First-principles data

r2SCAN with HSE06 band edges predicts that Oᵢ in Mo₃BaO₁₀ (P2₁/c) has a number of unpaired spins in charge state +4 of 0.00, a number of unpaired spins in charge state +3 of 1, a number of unpaired spins in charge state +2 of 0.00, a number of unpaired spins in charge state +1 of 1, a number of unpaired spins in charge state 0 of 0.00 and a number of unpaired spins in charge state -2 of 0.00.
DFT-r2SCAN gives Ca4La2AlInO2 (I4/mmm) (remark: without LO-TO splitting) a maximum zone-center phonon frequency (no LO-TO splitting) of 323 cm⁻¹.
LAK predicts that Caᵢ× in VCaRbCl₆ (P312) (27-atom supercell, elemental reference states) (remark: doubtful: it includes the strain energy of another functional's geometry) has a defect formation enthalpy ΔH_f of -5.84 eV.
DFT-PBEsol predicts that Ti₂Al₂O₇ (C2/c) (uniaxially strained by +2.25% along [001], zero transverse strain) has an electron band mass of 2.29 m_0.
r2SCAN+rVV10 with HSE06 band edges gives v_In in InMg₂AgTe₄ (I4̄2m) a ZPL (e⁻ capture at q = 0) of 1.13 eV, a d_FC (electron capture, initial charge state 0) of 1.18 eV, an average phonon energy ⟨ħω⟩ for electron trapping at a defect of charge 0 of 14 meV, a Huang–Rhys factor S (lower bound, electron capture, q = 0) of 84.5 and a classical electron capture barrier ΔE_b (initial charge 0) of 0.00 eV.
DFT-PBEsol predicts that BaO (P6₃/mmc) has a lowest ω_opt(Γ) (< 0 if imaginary) of 78.20 cm⁻¹.
r2SCAN+rVV10 gives SnSe2 (R-3m) an average on-site harmonic force constant for tin of 147 N/m and an average on-site harmonic force constant for selenium of 104 N/m.
DFT-r2SCAN predicts that PdCaO₃ (P6₃22) has an energy above the convex hull of 52 meV atom⁻¹, an E_coh of 4.58 eV per atom and a crystallographic density D_x of 4.77 g cm⁻³.
r2SCAN+U gives V₂Ni₂SrO₈ (R3̄) a ∂E_g/∂p of -6.3 meV/GPa, a computed change in band gap per unit volumetric strain of 0.49 eV, a computed change in the smallest direct energy gap per unit volumetric strain of 0.48 eV, a logarithmic volume derivative of the magnetic moment of 0.05 and a hydrostatic bulk modulus of 76.9 GPa.
r2SCAN with HSE06 band edges predicts that interstitial H in CdZnS2 (Pmc21) (in the growth that favours it most) has a midgap formation energy of 1.53 eV.
DFT-HSE06 predicts that the hafnium 4f7/2 core state in BiRhHf (F4̄3m) has a core-level-to-VBM binding energy difference of 15.13 eV.
N12 predicts that UAsS (I4/mmm) has a V/N of 19.2 A^3/atom. Experiment gives UAsS (P4/nmm) a volume of 20.41 Å³/atom (diffraction).
DFT-r2SCAN gives Al₁₀ZnO₁₆ (R3m) a highest infrared-active longitudinal optical mode frequency of 927 cm⁻¹.
r2SCAN+U predicts that MnCaO₂ (P4/mmm) has an energy above the convex hull of 42 meV atom⁻¹ and a crystallographic density D_x of 4.27 g cm⁻³.
DFT-r2SCAN predicts that Hf6Sn2Si (P-62m) has a mean net atomic charge of Hf from Bader analysis of 0.98 e, a mean net atomic charge of Sn from Bader analysis of -1.79 e and a mean net atomic charge of Si from Bader analysis of -2.30 e.
r2SCAN+U predicts that Sr2FeSbO6 (I4/m) has a largest local spin moment inside an integration sphere of 4.01 μB.